DFT results

compound  space group  case  theory  remark  result  observed
Zn2STe  P-4m2  -  r2SCAN+rVV10  -  hole eff. mass (directional harmonic avg.) 0.281 m_0  -
Ni3Ag3Sn2  Pm  -  PET-OMat-S (machine-learned potential)  -  lowest optical phonon frequency at Γ (imaginary shown as negative) 44.92 cm⁻¹  -
BeC2N2  P-43m  -  r2SCAN  -  calculated band-gap energy 6.68 eV  -
Sn2NiAg  P-3m1  -  PBE  -  heat of formation -0.11 eV/atom  -
TaSbO3  P1  no spin  r2SCAN+D4  -  ρ 7.61 g/cm^3  -
Zn2Pt  Fm-3m  -  PBE  doubtful  transverse wave speed c_T in a polycrystalline solid 1.112 km s⁻¹; elastic Debye temperature θ_D 144.4 K  -
In2GaAlN4  P3m1  (11-20) surface, 5.1 Å film  LDA  -  surface ionization potential 5.43 eV  -
AuBaSb  P6_3/mmc  -  PBE  -  ρ 7.93 g/cm^3; energy relative to the most stable decomposition products -159 meV/atom; energy of cohesion 3.48 eV/atom; DOS at the Fermi level 0.04 per eV per atom  -
Ag3Sn  Pm-3m  -  PET-OMAD-S (machine-learned potential)  without LO-TO splitting  maximum zone-center phonon frequency (no LO-TO splitting) 161 cm⁻¹  -
Ru3TmB2  P6/mmm  compare: mixture  PBEsol  4f levels left out  GGA-PBEsol atomic volume 12.70 Å³/atom; E_f (PBEsol) -0.489 eV/atom  volume 12.97 Å³/atom (diffraction)
V3Cr5O16  P1  -  r2SCAN+U  -  largest atomic magnetic moment 2.27 μ_B; magnetization 0.65 T; abs(P(E_F)) 100 %; energy of the lowest non-ferromagnetic order relative to the ferromagnetic state 13 meV per magnetic atom  -
Rh2BaP2  I4/mmm  -  r2SCAN  -  heat of formation -1.10 eV/atom  -
Al2ZnCo  P4/mmm  -  r2SCAN  -  atomic volume 13.3 Å³/atom  -
half-Heusler SnPdHf  -  -  GLLB-SC  -  electron effective mass 0.43 m_0  -
Mn2Li4As3  C222  -  r2SCAN  -  atomic volume 18.0 Å³/atom  -
Ru2Y7N4  I4/mmm  -  r2SCAN+rVV10  -  majority-minus-minority spin polarisation of the current 0.0 %; Fermi velocity (RMS average) 5.18 10⁵ m/s; smallest principal plasma frequency 0.91 eV; bulk resistivity times mean free path, ρ_0λ 22.5 10⁻¹⁶ Ω m²; resistivity × electron MFP, best axis 15.5 10⁻¹⁶ Ω m²; resistivity scaling figure of merit ρ_0 × λ (worst axis) 212.3 10⁻¹⁶ Ω m²  -
InAl3  I4/mmm  -  r2SCAN  -  average DOS within approximately ±0.4 eV of the Fermi level 0.394 states/eV per atom; enthalpy of mixing ΔH_mix with respect to pure I4/mmm indium and I4/mmm aluminum 176.5 meV/atom  -
Nb-doped WS2 (10^20.6 cm⁻³) grown at 1100 °C with an anion share of 0.4  -  -  HSE06 with charged-cell correction  -  acceptor binding energy 0.177 eV  -
Cr5KO2N4  P-3m1  transition: Curie  r2SCAN fit to orders, Monte Carlo  -  Curie temperature from energy mapping 440 K  -
Sc2SnI2  R-3m  -  isotropic Eliashberg theory in PBEsol  -  T_c (isotropic Migdal–Eliashberg) 0.0 K  -
Ti2CO  R-3m  -  r2SCAN  -  ρ 5.14 g/cm^3; energy relative to the most stable decomposition products -9 meV/atom; energy of cohesion 6.91 eV/atom; DOS at the Fermi level 0.41 per eV per atom  -
Li2Al3Si  P-4m2  -  r2SCAN  -  ρ 1.83 g/cm^3; energy relative to the most stable decomposition products 187 meV/atom; energy of cohesion 3.10 eV/atom; DOS at the Fermi level 0.21 per eV per atom  -
Sn4CaCs2  C2/c  -  a learned potential, which relaxed it where DFT didn't  -  volume V from ML-potential-only geometry optimization 41.03 Å³/atom; formation energy after relaxation with a machine-learned potential only -0.378 eV/atom; energy above hull after MLIP-only relaxation 66 meV/atom  -
LiPt2Al4  R-3m  -  r2SCAN, for the best-conducting or the mean polarisation  -  lowest plasmon energy for the most conductive or the average polarisation 2.70 eV  -
marcasite-type iron diphosphide  Pnnm  -  r2SCAN  -  electron density-of-states effective mass 2.176 m_0; m*_e along the lightest axis 0.88 m_0; electron effective mass in the heaviest direction 2.59 m_0; energy separation to the next conduction band at the CBM 0.66 eV; DOS effective mass m_d* for holes 5.966 m_0; minimum eigenvalue of the hole effective-mass tensor 1.917 m_0  -
P2S6Br2  Aea2  -  r2SCAN+D4  -  ρ 2.12 g/cm^3; energy relative to the most stable decomposition products 33 meV/atom  -
WNaO2N  P4mm  -  r2SCAN  -  calculated minimum direct energy gap 1.84 eV  -
rocksalt yttrium monosulfide  Fm-3m  -  PBEsol  without LO-TO splitting  maximum zone-center phonon frequency (no LO-TO splitting) 299 cm⁻¹  -
TiZrCa2O6  R3  -  DD-r2SCANH with spin-orbit coupling  -  excess of the smallest direct bandgap over the fundamental bandgap at the DD-r2SCANH level 0.07 eV  -
HfCo3B  P4/mbm  double counting: fixed, kelvin: 600  PBEsol+DMFT at 600 K with a fixed double counting  -  proportion of states on the magnetic ions at the poorer edge of the DMFT band gap, defined as 0 if the gap is absent or set by a broad band 0.0 %  -
HfSi2O6  C222  -  PET-OMat-S+D3(BJ) (machine-learned potential)  -  atomic volume 17.0 Å³/atom  -
MnBeGe  P63/mmc  -  r2SCAN+rVV10  -  heat of formation -0.02 eV/atom  -